Simulation summary

TlUTiTe₅ (Pmma, #51) / r2SCAN+rVV10 / magnitude of the spin contribution to the uranium magnetic moment in the presence of SOC: 2.03 μ_B / magnitude of the spin contribution to the titanium magnetic moment in the presence of SOC: 0.30 μ_B
CsMgI₃ (P6₃/mmc, #194), CB electrons / r2SCAN + spin-orbit coupling / Seebeck coefficient at 300 K and a carrier concentration of 1e+18 cm⁻³: -456 μV/K / Seebeck coefficient at 300 K and a carrier concentration of 1e+19 cm⁻³: -263 μV/K / Seebeck coefficient at 300 K and a carrier concentration of 1e+20 cm⁻³: -104 μV/K / Seebeck coefficient at 300 K and a carrier concentration of 1e+21 cm⁻³: -26 μV/K
TlSe-type InGaTe₂, no spin / r2SCAN / atomic volume: 31 Å³/atom
SrCuAs (P6₃/mmc, #194) / r2SCAN / B0: 64 GPa
Hf₄C₂BiP (P6̄m2, #187) / r2SCAN / Hf 5d projected DOS at the Fermi level (states/eV per Hf atom): 0.55 / C 2p projected DOS at the Fermi level (states/eV per C atom): 0.091 / Bi 6s projected DOS at the Fermi level (states/eV per Bi atom): 0.059 / Bi 6p projected DOS at the Fermi level (states/eV per Bi atom): 0.54 / P 3p projected DOS at the Fermi level (states/eV per P atom): 0.11
Rb3InS3 (C2/m), at 300 K / r2SCAN+rVV10 / third- to second-order force ratio F3/F2 in percent at classical thermal displacements: 23 / Γ_4ph as a percentage of Γ_total for heat-carrying phonons: 13 / Wigner coherence term as a percentage of total κL: 22
BaCr₂O₄ (Pmmn, #59), at 300 K / r2SCAN+U / ω at 50% κph accumulation: 145 cm-1 / ω at 90% κph accumulation: 287 cm-1
La₂InSn₈ (P4/mmm, #123) / r2SCAN / product of resistivity and electron mean free path along the least favourable axis: 22.6 ×10⁻¹⁶ Ω m²
SnSb₄Se₇ (P3̄m1, #164) / r2SCAN+rVV10 / shear modulus μ: 23.0 GPa / Young's modulus: 57.3 GPa / Poisson's ratio: 0.24 / density: 5.91 g/cm^3 / B: 34.2 GPa / AU: 1.4
TbMnGe (Pnma) / r2SCAN / germanium 4p occupation number per atom: 3.4 / band center ε_4p − EF of occupied Ge states: -2.76 eV
BaSiO₃ (P2₁2₁2₁, #19) / HSE06 with spin-orbit coupling where it matters, over all directions / conduction-band effective mass: 0.44 m₀
AgAlSe₂ (P3m1, #156) / r2SCAN / splitting of the top two valence bands: 0.09 eV
Ti₂Ga (P6₃/mmc, #194) / AM05 / atomic volume: 16 Å³/atom [expt.: volume 16.15 Å³/atom (diffraction)]
calomel (HgCl) / r2SCAN / formation enthalpy: -0.7 eV/atom [expt.: formation enthalpy -265.22 kJ/mol for Hg2Cl2 (298 K)]
V₁₂Cr (R3̄m, #166) / r2SCAN / vanadium 3d occupation number per atom: 4.0 / band center ε_3d − EF of occupied V states: -1.44 eV / chromium 3d occupation number per atom: 5.3 / band center ε_3d − EF of occupied Cr states: -1.71 eV
Sc₅Si₃ (P6₃/mcm, #193) / SCAN / formation enthalpy: -0.8 eV/atom [expt.: formation enthalpy -719.1 kJ/mol (solute-solvent drop calorimetry at 1473 K)]
Ca13Sc6F43 (R3) / r2SCAN / electron DOS mass mde: 19 m₀ / effective density of states at the conduction band edge at 300 K: 2.2e+21 cm^-3 / separation between the lowest conduction band and the next one of the same spin: 0.00 eV / energy separation to the opposite-spin conduction band minimum: 0.25 eV / valence band DOS mass: 10 m₀ / VB effective density of states at 300 K: 8.5e+20 cm^-3
triclinic CaSi₂O₅, Er_Ca center, site 2i at 0.32 0.96 0.32 / r2SCAN with HSE06 band edges / non-4f unpaired-electron count for net charge +1: 0.00 / non-4f unpaired-electron count for net charge 0: 1 / non-4f unpaired-electron count for net charge -1: 0.00 / non-4f unpaired-electron count for net charge -2: 1 / non-4f unpaired-electron count for net charge -3: 0.00
C₂₄H₂₄FeN₆O₂S₂ (P1̄, #2) / r2SCAN+rVV10 / Js: 0.082 T
Ge₅Te₆ (R3̄m, #166), Va_Te[0] center, Te-rich / r2SCAN+rVV10 / E_form: 0.9 eV
gamma-Ba₄Ta₂O₉ (P6₃/m, #176), (101̄0) surface plane, terminated by 2 Ba (out of Ba₂Ta₂) over 2 O, O, O, 2 Ta (out of Ba₂Ta₂) and 2 O, from the bulk band edges / HSE06 / surface ionisation energy: 4.8 eV
Nb₃WSeTe₇ (R3m, #160) / vdW-DF-cx (remark: doubtful: it includes the strain energy of another functional's geometry) / formation enthalpy: -0.3 eV/atom
Ta₂Te₃ (C2/m, #12) / r2SCAN+D4 / area-normalized exfoliation energy: 17.21 meV Å⁻²
PbTiAs₂O₈ (C2/m, #12), +3% biaxial strain in the (010) plane / PBEsol / calculated band gap: 2.3 eV
InAl2BP4 (Cm), neutral Al-on-B antisite, 32-atom cell / HSE06@PBE / calculated maximum bandgap in the neighbourhood of the Fermi energy: 1.321 eV / calculated energy of the lowest unoccupied state relative to the highest occupied state: 1.321 eV
Cd5TeS4 (I-4m2), Te on Cd's site, site 2a at 0 0 0 / r2SCAN+rVV10 with HSE06 band edges (remark: further charges may be stable) / ZPL (e⁻ capture at q = +1): 1.04 eV / relaxation energy E_rel (electron capture, initial charge +1): 0.49 eV / average phonon energy ⟨ħω⟩ for electron trapping at a defect of charge +1: 24 meV / lower bound to the Huang-Rhys S factor for electron capture at a centre in charge state +1: 20.6 / classical barrier for electron capture by multiphonon emission at a center of charge +1: 0.15 eV / PL peak position for radiative electron capture by the +1 charge state: 0.54 eV
rhombohedral BiAlO3 (R3c), Cl on O's site / r2SCAN with HSE06 band edges (remark: further charges may be stable) / (+1/0) CTL above the VBM: 4.13 eV / (+1/0) CTL below the CBM: 0.01 eV
UTeS (Pnma, #62), (001) surface plane, terminated by Te over U / r2SCAN / surface relaxation Δz of the outer Te atoms (relative to the slab center, outward positive): -0.25 Å
BiInS₃ (Pnma, #62) / r2SCAN+rVV10 / dω_max/dP: 8.2 cm-1/GPa / mode gamma of the highest-energy phonon: 1.09 / lowest Grüneisen parameter among modes from 50 cm-1 upward: -0.96 / bulk modulus (K): 43 GPa
NaIO2F2 (Cmcm) / r2SCAN (remark: without LO-TO splitting) / ω_max(Γ): 864 cm-1
T2 phase W₅SiB₂ / r2SCAN / W 5d projected DOS at the Fermi level (states/eV per W atom): 0.66 / Si 3p projected DOS at the Fermi level (states/eV per Si atom): 0.080 / B 2p projected DOS at the Fermi level (states/eV per B atom): 0.11
K₂PdS₂ (Immm, #71), at 600 K / r2SCAN / median speed of the phonons responsible for heat conduction along the easiest heat-flow direction: 2.2 km s⁻¹ / median lifetime of phonons carrying heat along the best-conducting direction: 2.0 ps